Laboratory data

By experiment, one obtains for Y3MnAu5 (R-3, hexagonal axes, Z = 6, 293 K, diffraction) a volume of the conventional unit cell of 1130 Å³. Measurements on BPO4 (low-cristobalite type, I-4, 12 atoms per cell, 1173 K, powder XRD) yield a volume of the conventional unit cell of 128 Å³. Measurements on C3H4O2 (P212121, Z = 8, 150 K, diffraction) yield a volume of the conventional unit cell of 615 Å³. By experiment, one obtains for Y2Cu2O5 (Pna21, Z = 4, diffraction) a volume of the conventional unit cell of 471 Å³. Measurements on SiV3 (A15, Pm-3n, Z = 2) yield a volume of the conventional unit cell of 106 Å³. Measurements on NaSb3F10 (P63, 28 atoms per cell, X-ray diffraction) yield a volume of the conventional unit cell of 452 Å³. Measurements on Gd2S2O (P21/c, 20 atoms per cell, 293 K, diffraction) yield a volume of the conventional unit cell of 398 Å³. Measurements on NbOCl3 (P-421m, 20 atoms per cell, X-ray diffraction) yield a volume of the conventional unit cell of 469 Å³. Measurements on ZnP2O6 (C2/c, 36 atoms per cell, diffraction) yield a volume of the conventional unit cell of 407 Å³. By experiment, one obtains for Ni2P (P-62m, Z = 3, powder X-ray diffraction) a volume of the conventional unit cell of 102 Å³. By experiment, one obtains for Mg2Ni (P6222, Z = 6, diffraction) a volume of the conventional unit cell of 309 Å³. By experiment, one obtains for LuBi (Fm-3m, Z = 4, polycrystal, X-ray diffraction) a volume of the conventional unit cell of 232 Å³. By experiment, one obtains for H5C5SNO3 (P21/c, 60 atoms per cell, 298 K, diffraction) a volume of the conventional unit cell of 616 Å³. Measurements on KNd(CO3)2 (Pmn21, 40 atoms per cell, single crystal, single-crystal structure determination) yield a volume of the conventional unit cell of 538 Å³. By experiment, one obtains for Fe2W (C14, P63/mmc, 12 atoms per cell, 298 K) a volume of the conventional unit cell of 150 Å³. By experiment, one obtains for Cu3SbS3 (I-43m, 56 atoms per cell, diffraction) a volume of the conventional unit cell of 1090 Å³. Measurements on CsAs3O8 (C2/c, 48 atoms per cell, 293 K, diffraction) yield a volume of the conventional unit cell of 697 Å³. By experiment, one obtains for InSe (beta polytype, hexagonal, P63/mmc, Z = 4, single crystal, X-ray diffraction) a volume of the conventional unit cell of 231 Å³. By experiment, one obtains for ThTeWO7 (P21/c, 40 atoms per cell, 293 K, diffraction) a volume of the conventional unit cell of 539 Å³. By experiment, one obtains for NaGdO2 (I41/amd, Z = 4, diffraction) a volume of the conventional unit cell of 228 Å³. By experiment, one obtains for La3NbO7 (Pnma, Z = 4, diffraction) a volume of the conventional unit cell of 657 Å³. By experiment, one obtains for CrTe (NiAs type, P63/mmc, Z = 2, 298 K) a volume of the conventional unit cell of 85 Å³. By experiment, one obtains for CoCO3 (calcite structure, R-3c, hexagonal axes, 30 atoms per cell, powder, 300 K, energy-dispersive XRD) a volume of the conventional unit cell of 282 Å³. Measurements on Ti2AlN (211 MAX phase, P63/mmc, Z = 2) yield a volume of the conventional unit cell of 105 Å³.